Computed values

SrMgSe2 (space group R-3m) was studied in PBEsol+D3, where its θ<sub>D</sub> from elastic constants equals 310.0 K.

A H<sub>i</sub> center in cubic Ca<sub>3</sub>AsCl<sub>3</sub> (space group Pm-3m, no. 221) (in the growth that favours it most) was studied in r2SCAN+rVV10 with HSE06 band edges (remark: further charges may be stable), where its formation energy in the +1 charge state with the Fermi level at the valence band maximum equals 0.54 eV and its formation energy in the -1 charge state with the Fermi level at the valence band maximum equals 3.19 eV.

Within DFT (r2SCAN), La3PtIn (space group C2/m) is found to have an unscreened Drude plasma frequency ħω_p of 2.27 eV, a minimum unscreened ħω_p over polarizations of 1.89 eV, a lowest-energy plasmon of 11.16 eV, a Q<sub>LSP</sub> (−ε′/ε″) at 633 nm of 0.31, a solar absorptance α<sub>s</sub> (opaque) of 42 % and a luminous transmittance of a 10 nm thick film of 29 %.

Nb2Pt (space group I4/mcm) was studied in PET-MAD-S 1.6 (machine-learned potential), where its G<sub>Hill</sub> equals 73.34 GPa, its VRH Young's modulus equals 198.1 GPa, its C11 equals 322.3 GPa, its C12 equals 159.3 GPa, its C13 equals 154.1 GPa and its C33 equals 415.1 GPa.

Within DFT (r2SCAN), tetragonal CuBa<sub>2</sub>SbO<sub>6</sub> (space group I4/mmm, no. 139) (remark: has imaginary modes; may be too low, without LO-TO splitting) is found to have a high-frequency edge of the phonon DOS of 708 cm^-1.

orthorhombic Ga<sub>4</sub>IrY (space group Cmcm, no. 63) was studied in DFT (r2SCAN) (remark: metallic, and in good metals electrons carry most of the heat), where its Pugh's ductility index (B/G) equals 2.27, its longitudinal acoustic velocity equals 4.37 km s⁻¹, its transverse acoustic velocity equals 2.30 km s⁻¹, its average sound velocity equals 2.57 km s⁻¹, its Debye temp. equals 293 K and its κ<sub>min</sub> equals 0.73 W/m·K.

monoclinic ordered W<sub>0.75</sub>Mo<sub>0.25</sub> (space group P2/m, no. 10) was studied in DFT (r2SCAN), where its W 5d partial density of states at the Fermi level per eV per W atom equals 0.34 and its Mo 4d partial density of states at the Fermi level per eV per Mo atom equals 0.41.

Within DFT (r2SCAN), Mg4FeO5 (space group P-1) is found to have a speed of the fastest magnons of 13 km s⁻¹.

monoclinic C<sub>5</sub>H<sub>8</sub>NO<sub>3</sub>PS (space group P2<sub>1</sub>/c, no. 14) was studied in r2SCAN+D3(BJ), where its E<sub>f</sub> equals -0.6 eV per atom.

Within DFT (r2SCAN), Cs2MgH4 (space group Pnma) is found to have an average phonon frequency of the Cs atoms of 49 cm^-1, an average phonon frequency of the Mg atoms of 211 cm^-1 and an average phonon frequency of the H atoms of 733 cm^-1.

Cs3Ag2PdF9 (space group P-3m1) was studied in DFT (r2SCAN), where its electron density-of-states effective mass equals 2.2 m_0, its electron effective density of states (Nc) at room temperature equals 8.1e+19 per cm³, its ΔE to next CB equals 0.41 eV, its effective mass of holes equals 0.69 m_0, its hole DOS effective mass equals 5.2 m_0 and its effective valence band density of states (300 K) equals 3e+20 per cm³.

Within r2SCAN+U, monoclinic PuCuPb<sub>2</sub>O<sub>8</sub> (space group C2/m, no. 12) is found to have a mean atomic volume of 14 Å³/atom.

tetragonal AgAlS<sub>2</sub>(110) deposited on tetragonal ZnGeP<sub>2</sub>(110), lattice match 2 was studied in r2SCAN+rVV10 with HSE06 band edges (remark: this method missed its lab check), where its valence band offset of the film with respect to the substrate equals -1.17 eV and its conduction band offset of the film with respect to the substrate equals 0.15 eV.

Within DFT (r2SCAN), monoclinic Al<sub>11</sub>NiLa (space group C2/m, no. 12) is found to have an absorption cross section per particle volume (C<sub>abs</sub>/V) for a small sphere immersed in water, 400 to 700 nm of 8.5 μm²/μm³ and an absorption cross section per particle volume (C<sub>abs</sub>/V) for a small sphere immersed in water, 700 to 1350 nm of 1.9 μm²/μm³.

Within DFT (r2SCAN), orthorhombic GaZn<sub>2</sub>RhCa (space group Imm2, no. 44) is found to have a R at λ = 450 nm of 51 %, a R at λ = 550 nm of 54 %, a R at λ = 633 nm of 62 % and a R at λ = 650 nm of 64 %.

tetragonal GaHf<sub>4</sub>Ge<sub>7</sub> (space group I-4m2, no. 119) was studied in DFT (r2SCAN), where its Hf 5d partial density of states at the Fermi level per eV per Hf atom equals 0.37, its Ga 4s partial density of states at the Fermi level per eV per Ga atom equals 0.016, its Ga 4p partial density of states at the Fermi level per eV per Ga atom equals 0.16, its Ge 4s partial density of states at the Fermi level per eV per Ge atom equals 0.024 and its Ge 4p partial density of states at the Fermi level per eV per Ge atom equals 0.13.

Within DFT-PBEsol, trigonal TiNb<sub>2</sub>SiC<sub>4</sub> (space group P3m1, no. 156) is found to have a lowest optical-branch frequency at the BZ center (negative for an imaginary mode) of 85.39 cm^-1.

Within DFT (r2SCAN), monoclinic V<sub>2</sub>ScAgO<sub>7</sub> (space group C2, no. 5) is found to have a refractive index for light polarized at θ = 64° from z and φ = 180° from x of 2.097, a n (E ∥ b) of 2.100 and a refractive index for light polarized at θ = 26° from z and φ = 0° from x of 2.225.

Within r2SCAN+rVV10, cubic MgAl<sub>2</sub>O<sub>4</sub>(100)/cubic GaAs(100), lattice match 2 is found to have a shortest nearest-neighbour distance across the interface of 1.91 Å and a dipole-induced potential shift at the interface of 0.998 eV.

Within r2SCAN with HSE06 band edges, a H<sub>i</sub> center in ferroelectric lithium metatantalate is found to have an ε(+/-) − E<sub>v</sub> of 4.58 eV and an E<sub>c</sub> − ε(+/-) of 0.81 eV.

In experiments on unstrained AgAlO2 (3-layer polytype, R-3m), a = 2.887, c = 18.316 Å (powder XRD). Within hybrid DFT (HSE06), delafossite AgAlO2 (space group R-3m) (+0.75% uniaxial strain along [11-20]) is found to have a c of 18.31 Å, a crystallographic density D<sub>x</sub> of 6.246 g cm⁻³, a mean NN distance of 1.962 Å, a shortest bond length from O to its first coordination sphere of 1.916 Å, a first-shell O bond distance (max.) of 2.101 Å and an average lateral strain of -0.134 %.

Within r2SCAN+U, BaYCo4O7 (space group Cc) is found to have a V<sub>zz</sub>(Ba) of -6.77 ×10²¹ V/m², a η of the EFG at Ba of 0.73, a Ba quadrupolar coupling constant C<sub>Q</sub> (absolute value) of 38.6 MHz, a frequency of the uppermost Ba NQR line of 21.0 MHz, a V<sub>zz</sub>(Y) of -1.76 ×10²¹ V/m² and a η of the EFG at Y of 0.41.

the orthorhombic CuIrHf (130) surface (space group Cmcm, no. 63) was studied in DFT (r2SCAN), where its E<sub>vac</sub> − E<sub>F</sub> equals 4.2 eV.

A (111) slab of orthorhombic scandium monocarbide (ScC) (space group Pnma, no. 62) was studied in DFT (r2SCAN), where its E<sub>vac</sub> − E<sub>F</sub> equals 3.0 eV.